formula	symmetry	case	theory	cell volume per atom [A^3/atom]	experimental value
Zr-Ga compound Zr3Ga	Pmmn	-	SCAN+rVV10	20.5	-
cobalt manganese oxide (CoMn2O6)	C2/m	-	r2SCAN+U+rVV10	10.3	-
C14H10CuN6O4	Cc	-	r2SCAN+rVV10	10.7	-
stannite-type Cu2CdSnTe4	-	[100] axis strained uniaxially by -1.5%	MACE-MPA-0 (machine-learned potential)	31.1	-
Ga-Sn compound Ga4Sn	R-3m	-	r2SCAN+rVV10	20.3	-
Sr3CaCoO6	R-3c	-	r2SCAN+U	13.7	-
La-Pd-Sn compound La3Pd2Sn4	C2/m	-	r2SCAN	26.7	-
body-centered tetragonal ZnO	-	[001] axis strained uniaxially by +0.8%	rigid-ion Morse (force field)	12.1	unstrained ZnO (P63mc): volume = 11.90 Å³/atom (293 K, diffraction)
RbCd17Zn17InSe36	P1	-	HSEsol	25.4	-
Ge2SSe3	Cm	-3.6% biaxial strain in the (001) plane	r2SCAN+D3(BJ)	26.8	-
rubidium gold oxide (Rb8Au2O3)	C2/m	-	r2SCAN+rVV10	35.0	-
Ag5ZnAl6	C2/m	-	r2SCAN	16.3	-